Simulation summary

## ScAl3N4 [Amm2], at 10 GPa
GGA-PBEsol results
remark: without LO-TO splitting
top zone-centre optical mode: 758 cm⁻¹

## TaW2Cu [Fm-3m]
PET-MAD-S 1.6 (machine-learned potential) results
remark: without LO-TO splitting
top zone-centre optical mode: 202 cm⁻¹

## cubic NbSnK2O6 [Fm-3m]
PET-OMAD-S (machine-learned potential) results
remark: without LO-TO splitting
top zone-centre optical mode: 809 cm⁻¹

## tetragonal AmKSe4 [P4/nbm]
r2SCAN+rVV10 results
remark: without LO-TO splitting
top zone-centre optical mode: 264 cm⁻¹

## AgPbOBr [P4/nmm]
r2SCAN+rVV10 results
remark: has imaginary modes; without LO-TO splitting
top zone-centre optical mode: 491 cm⁻¹

## trigonal TiMg2O4 [P-3m1]
MACE-MPA-0 (machine-learned potential) results
remark: without LO-TO splitting
top zone-centre optical mode: 738 cm⁻¹
measured: TiMg2O4 (alloy, Fd-3m): highest zone-centre phonon = 728 cm⁻¹ (Raman spectroscopy)

## monoclinic CoCs2SeSF [Cm]
GGA-PBEsol results
remark: doubtful: it relaxed to a cell whose proportions differ from the given one's by over 8%; without LO-TO splitting
top zone-centre optical mode: 316 cm⁻¹

## LaCuOTe [P4/nmm]
r²SCAN results
remark: without LO-TO splitting
top zone-centre optical mode: 409 cm⁻¹

## tetragonal WLiRbO4 [I-4]
r²SCAN results
remark: without LO-TO splitting
top zone-centre optical mode: 963 cm⁻¹

## trigonal ordered InSe0.5S0.5 [P3m1]
r2SCAN+rVV10 results
remark: without LO-TO splitting
top zone-centre optical mode: 354 cm⁻¹

## tetragonal ordered Hf0.5Ti0.5O2 [I41/amd]
r²SCAN results
remark: without LO-TO splitting
top zone-centre optical mode: 928 cm⁻¹

## trigonal AlZnNiZr [P-3m1]
PET-OMat-S (machine-learned potential) results
remark: without LO-TO splitting
top zone-centre optical mode: 309 cm⁻¹

## tetragonal In3Ru [P42/mnm], [001], [110] shear strain component = +3.6%
GGA-PBEsol results
remark: without LO-TO splitting
top zone-centre optical mode: 250 cm⁻¹

## tetragonal CoRuZrSc [P4mm]
PET-OMat-S (machine-learned potential) results
remark: without LO-TO splitting
top zone-centre optical mode: 297 cm⁻¹

## orthorhombic PbAg2Te3 [Cmc21]
SevenNet-0 (machine-learned potential) results
remark: without LO-TO splitting
top zone-centre optical mode: 126 cm⁻¹

## trigonal Ni2RhMo7 [P3m1]
PET-OMat-S (machine-learned potential) results
remark: without LO-TO splitting
top zone-centre optical mode: 241 cm⁻¹

## hexagonal ScYO3 [P63cm]
r²SCAN results
remark: without LO-TO splitting
top zone-centre optical mode: 706 cm⁻¹

## ScSn2 [I41/amd]
r²SCAN results
remark: without LO-TO splitting
top zone-centre optical mode: 222 cm⁻¹

## monoclinic SbTeSe3 [P21/m]
r2SCAN+rVV10 results
remark: has imaginary modes; without LO-TO splitting
top zone-centre optical mode: 235 cm⁻¹

## Sc2O3 [R-3]
GGA-PBEsol results
remark: without LO-TO splitting
top zone-centre optical mode: 647 cm⁻¹
measured: Sc2O3 (Ia-3): highest zone-centre phonon = 669 cm⁻¹ (powder, Raman)

## orthorhombic AgAu5Sc6 [Cmmm]
GGA-PBEsol results
remark: without LO-TO splitting
top zone-centre optical mode: 257 cm⁻¹

## monoclinic Cu3AsSe2S2 [C2]
r²SCAN results
remark: without LO-TO splitting
top zone-centre optical mode: 301 cm⁻¹

## trigonal PtLiCsF6 [P312]
GGA-PBEsol results
remark: without LO-TO splitting
top zone-centre optical mode: 579 cm⁻¹

## orthorhombic ordered Sr0.5Ca0.5Ga2O4 [Imm2]
r²SCAN results
remark: without LO-TO splitting
top zone-centre optical mode: 795 cm⁻¹

## rhombohedral TaLaCa2O6 [R-3]
SevenNet-l3i5 (machine-learned potential) results
remark: without LO-TO splitting
top zone-centre optical mode: 726 cm⁻¹

## rhombohedral ordered In0.2Sc0.2Al0.6N [R3m]
GGA-PBEsol results
remark: without LO-TO splitting
top zone-centre optical mode: 805 cm⁻¹

## rhombohedral ordered TlGaSe1.5Te0.5 [R3m], +0.8% isotropic strain within the (0001) plane
PET-OMat-S+D3(BJ) (machine-learned potential) results
remark: without LO-TO splitting
top zone-centre optical mode: 272 cm⁻¹

## cubic Pt2Co2O7 [Fd-3m]
r2SCAN+U results
remark: without LO-TO splitting
top zone-centre optical mode: 786 cm⁻¹

## tetragonal Al2CO [P-4m2]
MACE-MPA-0 (machine-learned potential) results
remark: without LO-TO splitting
top zone-centre optical mode: 774 cm⁻¹

## Sc4SnSe3 [Cmmm]
PET-OMat-S (machine-learned potential) results
remark: without LO-TO splitting
top zone-centre optical mode: 247 cm⁻¹

## oP10-CrB4
r²SCAN results
remark: without LO-TO splitting
top zone-centre optical mode: 950 cm⁻¹

## InSb5Te9 [P3m1]
BEEF-vdW results
remark: without LO-TO splitting
top zone-centre optical mode: 162 cm⁻¹